Calculated properties

chalcopyrite zinc silicon diarsenide (#122) / Boltzmann equation in r2SCAN / share of the lattice thermal conductivity that is tunnelling between modes at 300 K by the Boltzmann equation in r2SCAN 0.72 % / ratio of the best direction's lattice thermal conductivity to the worst's at 300 K by the Boltzmann equation in r2SCAN 1.08 / lattice thermal conductivity in r2SCAN at 300 K in the worst direction 20.9 W/(m K) / mean width of the phonons, as a share of their frequency, at 300 K by the Boltzmann equation in r2SCAN 0.46 % / mean lattice thermal conductivity at 300 K by the Boltzmann equation in r2SCAN 22.01 W/(m K) [measured: thermal conductivity = 14 W/(m K) (300 K)]
ZnGaON (#26) / Boltzmann equation in r2SCAN / share of the lattice thermal conductivity that is tunnelling between modes at 300 K by the Boltzmann equation in r2SCAN 0.34 % / ratio of the best direction's lattice thermal conductivity to the worst's at 300 K by the Boltzmann equation in r2SCAN 1.34 / lattice thermal conductivity in its worst direction at 300 K by the Boltzmann equation in r2SCAN 32.28 W/(m K) / mean width of the phonons, as a share of their frequency, at 300 K by the Boltzmann equation in r2SCAN 0.95 % / mean lattice thermal conductivity in r2SCAN at 300 K 38.2 W/(m K)
HgAl2Te4 (#82) / Boltzmann equation in r2SCAN / share of the lattice thermal conductivity that is tunnelling between modes at 300 K by the Boltzmann equation in r2SCAN 2.00 % / ratio of the best direction's lattice thermal conductivity to the worst's at 300 K by the Boltzmann equation in r2SCAN 1.03 / lattice thermal conductivity in its worst direction at 300 K by the Boltzmann equation in r2SCAN 1.81 W/(m K) / mean width of the phonons, as a share of their frequency, at 300 K by the Boltzmann equation in r2SCAN 1.40 % / mean lattice thermal conductivity in r2SCAN at 300 K 1.85 W/(m K)
Ga2SiTe (#122) / Boltzmann equation in r2SCAN / share of the lattice thermal conductivity that is tunnelling between modes at 300 K by the Boltzmann equation in r2SCAN 0.96 % / ratio of the best direction's lattice thermal conductivity to the worst's at 300 K by the Boltzmann equation in r2SCAN 1.13 / lattice thermal conductivity in its worst direction at 300 K by the Boltzmann equation in r2SCAN 10.89 W/(m K) / mean width of the phonons, as a share of their frequency, at 300 K by the Boltzmann equation in r2SCAN 0.58 % / mean lattice thermal conductivity at 300 K by the Boltzmann equation in r2SCAN 11.81 W/(m K) / mean lattice thermal conductivity in r2SCAN at 300 K in grains of 20 nm 2.6 W/(m K)
MgSn(BO3)2 (R-3) / Boltzmann equation in r2SCAN / share of the lattice thermal conductivity that is tunnelling between modes at 300 K by the Boltzmann equation in r2SCAN 1.57 % / ratio of the best direction's lattice thermal conductivity to the worst's at 300 K by the Boltzmann equation in r2SCAN 1.45 / lattice thermal conductivity in r2SCAN at 300 K in the worst direction 12.2 W/(m K) / mean width of the phonons, as a share of their frequency, at 300 K by the Boltzmann equation in r2SCAN 0.78 % / mean lattice thermal conductivity at 300 K by the Boltzmann equation in r2SCAN 15.87 W/(m K)
9R-barium metasilicate / Boltzmann equation in r2SCAN / share of the lattice thermal conductivity that is tunnelling between modes at 300 K by the Boltzmann equation in r2SCAN 15.28 % / ratio of the best direction's lattice thermal conductivity to the worst's at 300 K by the Boltzmann equation in r2SCAN 1.74 / lattice thermal conductivity in r2SCAN at 300 K in the worst direction 3.30 W/(m K) / mean width of the phonons, as a share of their frequency, at 300 K by the Boltzmann equation in r2SCAN 5.42 % / mean lattice thermal conductivity at 300 K by the Boltzmann equation in r2SCAN 4.16 W/(m K)
Sr3BiN (Pm-3m) / Boltzmann equation in r2SCAN / share of the lattice thermal conductivity that is tunnelling between modes at 300 K by the Boltzmann equation in r2SCAN 8.14 % / ratio of the best direction's lattice thermal conductivity to the worst's at 300 K by the Boltzmann equation in r2SCAN 1.00 / lattice thermal conductivity in its worst direction at 300 K by the Boltzmann equation in r2SCAN 2.86 W/(m K) / mean width of the phonons, as a share of their frequency, at 300 K by the Boltzmann equation in r2SCAN 3.35 % / mean lattice thermal conductivity at 300 K by the Boltzmann equation in r2SCAN 2.86 W/(m K)
beta-Ga2Se3 (Cc) / Boltzmann equation in r2SCAN / share of the lattice thermal conductivity that is tunnelling between modes at 300 K by the Boltzmann equation in r2SCAN 2.00 % / ratio of the lattice thermal conductivity in r2SCAN at 300 K in the best direction to that in the worst 1.45 / lattice thermal conductivity in r2SCAN at 300 K in the worst direction 4.42 W/(m K) / mean width of the phonons, as a share of their frequency, in r2SCAN at 300 K 1.0 % / mean lattice thermal conductivity at 300 K by the Boltzmann equation in r2SCAN 5.26 W/(m K) [measured: Ga2Se3 (sphalerite, F-43m): thermal conductivity = 0.51 W/(m K) (300 K, lattice part)]